crystal, symmetry, system, theory, remark, formation energy [eV/atom], lab value
RbAuCl4, C2/c, -, DFT (r2SCAN), -, -1.13, formation enthalpy = -614 kJ/mol (isoperibol solution calorimetry)
InGa2NpI6, R3, -, r²SCAN+U, -, -0.78, -
Au-Sn-Bi compound AuSn2Bi, R3m, -, r²SCAN+rVV10, -, 0.02, -
Ba9Te2Se, C2/m, -, AM05, doubtful: it includes the strain energy of another functional's geometry, -0.82, -
ruthenium copper phosphide RuCuP, F-43m, -, SOGGA, -, -0.28, -
Ca2PH, P-3m1, -, PET-MAD-S 1.6 (machine-learned potential), -, -0.82, -
Y6P3TeSe2, C2/m, -, r²SCAN+D3(BJ), -, -2.01, -
gold tin phosphide AuSn2P, R-3m, -, DFT (r2SCAN), -, -0.06, -
La-Cd-Al compound LaCd3Al2, P6/mmm, -, rev-vdW-DF2, -, -0.16, -
half-Heusler BiMgCu, -, -, hybrid DFT (HSE06), -, -0.21, -
Cd3PbSe2Te2, Amm2, -, hybrid DFT (HSE06), doubtful: it includes the strain energy of another functional's geometry, -0.58, -
Ba2I3Br, P-3m1, -, optB88-vdW, -, -2.34, -
Pt2CoSi, Fmmm, -, DFT (PBEsol), -, -0.51, -
ZrIr0.5Pd0.5Ge, Pnma, random alloy, DFT (r2SCAN), -, -0.94, -
BaTi8S16, P-3m1, -, r²SCAN+rVV10, -, -1.64, -
rubidium scandium neptunium telluride Rb2Sc2NpTe6, C2/m, -, r²SCAN+rVV10, -, -1.37, -
W-Mo-Re compound WMo2Re, P4/mmm, -, SCAN, doubtful: it includes the strain energy of another functional's geometry, 0.02, -
MgAg2Zn, Fm-3m, -, r²SCAN+rVV10, -, -0.13, -
SnEuSbO6, P312, -, DFT (r2SCAN), -, -2.15, -
V2NaSbO8, C2/m, -, DFT (r2SCAN), -, -2.22, -
rubidium hafnium telluride Rb2Hf3Te7, P6_3/m, -, r²SCAN+rVV10, -, -1.06, -
Rh-Zr-Sn compound Rh2ZrSn, Pmmn, -, DFT (r2SCAN), -, -0.81, -
magnesium indium telluride MgIn2Te4, I-4, -, r²SCAN+rVV10, -, -0.61, -
BaMg2Si2, P4/nmm, -, DFT (r2SCAN), -, -0.38, -